Simulation summary

K$_5$BiO$_5$ (#15) was studied in HSE06, where its calculated least direct gap equals 3.04 eV, its calculated band gap with spin-orbit coupling equals 3.05 eV and its calculated least direct gap with spin-orbit coupling equals 3.05 eV. Within r2SCAN, Ba$_4$PaPu$_3$O$_{12}$ (#12) is found to have a nearest neighbours (Pa–O) of 2.18 Å, a nearest neighbours (Pu–O) of 2.22 Å and a nearest neighbours (Ba–O) of 2.67 Å. Within optB88-vdW, ZrSeTe (#12) is found to have a density of states within about 0.2 eV of the Fermi level of 0.171 states/eV per atom. Within r²SCAN+rVV10 shifted to the HSE06 gap, C18H24Br4I2S8 (C2/m) is found to have a refractive index at long wavelengths of 2.39, an electronic permittivity of 5.69, a refractive index at 589 nm of 1.97, a birefringence at long wavelengths of 1.487, a birefringence at 589 nm of 0.368 and an onset of direct absorption at 1 per μm of 1.02 eV. Chlorine at the oxygen position in Sr$_2$Bi$_2$O$_7$ (#74) (8h site at (0, 0.09, 0.27), in equilibrium with the host's decomposition products) was studied in r²SCAN with HSE06 band edges (remark: further charges may be stable), where its formation energy with Fermi level at valence band top (charge 0) equals 2.00 eV. C$_{16}$H$_{17}$ClO$_4$ (#2) was studied in r²SCAN+rVV10 shifted to the HSE06 gap, where its onset of direct absorption at 1 per μm equals 4.50 eV, its calculated onset above band gap equals 0.00 eV, its onset of direct absorption at 10 per μm equals 4.59 eV, its direct absorption at 589 nm equals 0.00 per μm and its efficiency of an ideal solar cell 0.5 μm thick by direct absorption equals 0.0 %. Within r2SCAN, the (20-1) surface of BaBiBS4 (C2/m) (ending in Ba over S) is found to have a tensile surface stress averaged over directions of -0.1 N/m. Fe2MnSi (Fm-3m) was studied in LDA, where its spin moment of Fe equals 0.44 μB and its spin moment of Mn equals 2.29 μB. Experiment gives it an ordered moment of 2.3 μB (L2_1 full Heusler, for Mn, neutron diffraction). BaPtCuSb$_2$ (#129) was studied in r2SCAN, where its plasma frequency equals 3.86 eV, its rms Fermi velocity equals 6.41 ×10⁵ m/s, its resistivity times mean free path equals 22.4 ×10⁻¹⁶ Ω m², its lowest plasma frequency equals 2.38 eV, its highest plasma frequency equals 4.41 eV and its resistivity times mean free path along best axis equals 17.6 ×10⁻¹⁶ Ω m². Oxygen at the nitrogen position (site 4 of 6) in Hf$_3$Ta$_2$NbN$_6$ (#156) (1 out of 24) was studied in MACE-MPA-0 (machine-learned potential), where its substitution energy equals -0.83 eV. Within r²SCAN+rVV10, C$_4$H$_6$N$_6$O$_3$ (#15) is found to have a shear modulus of 9.7 GPa, a Young's modulus of 24.5 GPa, a Poisson ratio of 0.26, a density of 1.77 g/cm³, a hydrostatic bulk modulus of 14.9 GPa and a universal anisotropy index of 2.9. CaZn$_3$F$_8$ (#8) was studied in r2SCAN, where its shear modulus equals 28.0 GPa, its Young's modulus equals 75.2 GPa, its Poisson ratio equals 0.34, its density equals 4.11 g/cm³, its hydrostatic bulk modulus equals 79.1 GPa and its universal anisotropy index equals 0.51. In$_2$GaAlO$_6$ (#187) (5 GPa) was studied in HSE06, where its calculated smallest direct gap equals 4.058 eV. InHf$_4$N$_3$ (#160) was studied in phonons alone in r²SCAN, at 300 K, where its mean free path of electrons at 300 K in r2SCAN equals 6.5 nm. Within r2SCAN, La$_{10}$Sn$_4$O$_3$ (#139) is found to have a colour CIELAB (L*) of 73, a colour CIELAB (b*) of 4 and a colour CIELAB (C*) of 5. Within r2SCAN, Ca$_4$Au (#43) is found to have a states at Fermi level with spin-orbit coupling of 0.71 per eV per atom.